| formula | space group | system | functional | computed band gap E_g [eV] | experimental value |
|---|---|---|---|---|---|
| LuSbI6 | C2, monoclinic | - | DFT-HSE06 | 3.02 | - |
| La3CuHfSe7 | P63 | - | DFT-HSE06 | 2.67 | - |
| Ti2Co4Al3 | P-3m1 | - | HSEsol | 0.00 | - |
| TaNb3N4O4 | P1, triclinic | - | DFT-HSE06 | 2.82 | - |
| Ti2Cr | I4/mmm, tetragonal | - | DFT (LDA) | 0.00 | - |
| Ba2Ag2Al | Immm, orthorhombic | in the Sr2Ag2Al lattice | HSE12s | 0.00 | - |
| AlNbO4 | P2/c | +2% biaxial strain in the (100) plane, other dimensions held | evGW0@r²SCAN | 5.12 | - |
| Sn3Te4 | R-3m | - | DFT-HSE06 | 0.00 | - |
| Tl2LaMnBr8 | P-1, triclinic | - | r²SCAN+U+rVV10 | 0.17 | - |
| Gd0.875Bi0.125VO4 | I41/amd, tetragonal | chemically disordered alloy | DFT-HSE06 | 4.22 | - |
| GaSi2GeC3N | Pm, monoclinic | - | DFT-HSE06 | 3.34 | - |
| Cd2Hg2ZnS5 | R3m | - | DD-RSH-CAM | 1.45 | - |
| MgYSn2 | I4/mmm, tetragonal | (100) facet, 9.0 Å thick film | DFT-HSE06 | 0.00 | - |
| CuIrNi2Al4 | Pmm2 | - | AM05 | 0.00 | - |
| Sr2CaYS4 | P2/m, monoclinic | - | DFT-r2SCAN | 0.00 | - |
| cubic rubidium hexaiodotellurate | - | geometry optimized at the r²SCAN+rVV10 level | G0W0 from PBE | 2.00 | Rb2TeI6 (P4/mnc): optical gap = 1.46 eV (300 K, diffuse reflectance) |